Task: estimate the r²SCAN result for CdMgLi in Pnma, no. 62.
Answer: net magnetic moment μ 0.00 μB/atom

Q: What does HSE06 give for Lu2O2Se in P-3m1, no. 164?
A: The formation enthalpy is -3.20 eV per atom.

Q: What does HSE06 give for Zn4KAs3 in P4/mmm, no. 123?
A: The calculated energy band gap is 0.77 eV.

Q: What does r²SCAN give for LaIrAlSi in Cmcm?
A: The crystal density is 7.98 g/cm³, the energy relative to competing phases is 43 meV per atom, the atomisation energy per atom is 5.78 eV per atom and the Fermi-level density of states is 0.60 per eV per atom.

Task: estimate the PBEsol result for InRbH3 in Pm-3m, no. 221.
Answer: calculated energy band gap 0.00 eV

Task: estimate the r²SCAN result for AlPd2Li in Fm-3m, no. 225.
Answer: formation enthalpy -0.81 eV per atom

Task: estimate the r²SCAN+D4 result for Si2H5Cl3 in P1, no. 1.
Answer: net magnetic moment μ 0.00 μB/atom

Task: estimate the VASP (PBEsol with hybrid band edges) result for Zn-doped InAs (10^16.6 cm⁻³) grown at 700 °C with an anion share of 0.5.
Answer: log10 p (cm^-3) 16.54, log10 concentration at the solubility limit (at./cm³) 20.78 and thermodynamic supersaturation -0.821 eV

Q: What does r²SCAN give for CaAl2P2 in P63/mmc?
A: The cell volume per atom is 21.3 Å^3/atom.

Q: What does r²SCAN give for Be2BPN4 in Pmn21, no. 31?
A: The crystal density is 3.33 g/cm³, the energy relative to competing phases is 60 meV per atom and the atomisation energy per atom is 5.70 eV per atom.

Q: What does rev-vdW-DF2 give for ordered SnAs0.5P0.5 in R3m, no. 160?
A: The net magnetic moment μ is 0.00 μB/atom.

Q: What does PBE give for Cu2B2S3 in P31m, no. 157?
A: The crystal density is 3.85 g/cm³, the energy relative to competing phases is 51 meV per atom and the atomisation energy per atom is 4.36 eV per atom.

Q: What does PBEsol give for VWHfC3 in P3m1, no. 156?
A: The minimum optical phonon frequency ω_min at the Γ point (imaginary modes negative) is 101.4 1/cm.

Task: estimate the PET-OMAD-S (machine-learned potential) result for Al4Ba in Fmmm, no. 69.
Answer: isotropic shear modulus μ (Hill approximation) 26.20 GPa, modulus of elasticity (Hill average) 66.74 GPa, highest zone-center phonon frequency of the computed cell 329.4 1/cm, ν_VRH 0.274, longitudinal sound speed in the polycrystalline material 4.866 km s⁻¹ and transverse wave speed c_T in a polycrystalline solid 2.716 km s⁻¹

Task: estimate the r²SCAN result for SnAuGd in Pnma, no. 62.
Answer: largest atomic magnetic moment 7.22 μ_B, saturation magnetic polarisation J_s 1.22 T, absolute value of the spin polarization at E_F 34 % and energy by which FM order is favored over the best competing order 15 meV per magnetic atom

Q: What does PBEsol give for Cr3Si-type PtNb3 (at a pressure of 8 GPa)?
A: The near-Fermi-level density of states (DOS, window half-width ≈ 0.2 eV) is 1.156 states/eV per atom.

Q: What does r²SCAN+rVV10 give for Zn2HgS3 in Cc, no. 9?
A: The net magnetic moment μ is 0.00 μB/atom.

Q: What does r²SCAN give for Os3ThC in Pm-3m, no. 221?
A: The crystal density is 17.72 g/cm³, the energy relative to competing phases is 257 meV per atom, the atomisation energy per atom is 7.53 eV per atom and the Fermi-level density of states is 0.28 per eV per atom.

Q: What does r²SCAN give for Au3SrGe in P4/nmm, no. 129?
A: The formation enthalpy is -0.56 eV per atom.

When LuH2 (Fm-3m) is measured, the resistivity is 9.3 μΩ cm (cubic fluorite, 295 K, four-probe resistivity).
Q: What does r²SCAN give for fluorite-type LuH2?
A: The bulk resistivity at room temperature is 14.0 micro-ohm cm.

Task: estimate the r²SCAN+rVV10 result for Ga4Au5Sb3 in R-3m, no. 166.
Answer: flat-surface solar absorptance 20 %, plasmonic quality factor −ε_1/ε_2 at 633 nm 1.25, reflectivity R(λ = 633 nm) 80 %, light transmittance τ_v of a layer of thickness 10 nm under daylight illumination 18 %, polarised reflectance contrast ΔR at 633 nm 1 points and avg. imaginary dielectric constant from band-to-band transitions (800–2500 nm) 78.8

Q: What does r²SCAN give for Ru2Cs5O9 in C2221, no. 20?
A: The crystal density is 4.20 g/cm³, the energy relative to competing phases is 70 meV per atom and the atomisation energy per atom is 3.98 eV per atom.

Experimentally, Mn(NH2)2 (I41/acd) has a volume of 9.42 Å³/atom (diffraction).
Q: What does r²SCAN give for Mn(NH2)2 in C2/m?
A: The cell volume per atom is 9.6 Å^3/atom.

Q: What does r²SCAN give for K2NaBF6 in Fm-3m?
A: The static relative permittivity is 12.0.